Simulation summary

Formula, Symmetry, System, Functional, Mean atomic volume [Å³/atom], expt.
PbSrSiO4, "P212121, #19", -, r²SCAN, 15, "volume = 14.49 Å³/atom (293 K, diffraction)"
CaN2Cl2, "C2/m, #12", (001) in-plane biaxial strain of +1.6%, rVV10, 26, -
Hf3GeO8, "P-43m, #215", -, DFT-LDA, 10, -
Mn2Fe3Co2, I4mm, -, PET-OMat-S (machine-learned potential), 11, -
silver lanthanum molybdate, "I-4, #82", -, r²SCAN, 14, -
Sc5P4S, I4/mmm, at 3 GPa, GGA-PBEsol, 17, -
MoPt, Pmma, -2.4% biaxial strain in the (010) plane, r²SCAN+SOC, 15, -
Ni5PdCu2, I4/mmm, -, GGA-PBEsol, 11, -
AlZnIr2, "P4/mmm, #123", -, GGA-PBEsol, 13, -
zinc-blende ZnSe, -, under uniaxial strain of +2.25% in the [110] direction, r²SCAN, 23, unstrained ZnSe (F-43m): volume = 22.55 Å³/atom (diffraction)
PtPdSi, "P-62m, #189", -, r²SCAN, 14, -
TiZr2Al4O12, "R-3, #148", -, HSE, 10, -
Sr3ZnTa2O9, P-3m1, -, r²SCAN, 13, -
gallium monochloride, "Cmcm, #63", -, optB88-vdW, 26, -
In3GaAs3Bi, "P4/mmm, #123", -, BEEF-vdW, 26, -
Ta3FeO6F6, "P21/c, #14", -, r²SCAN+U+rVV10, 14, -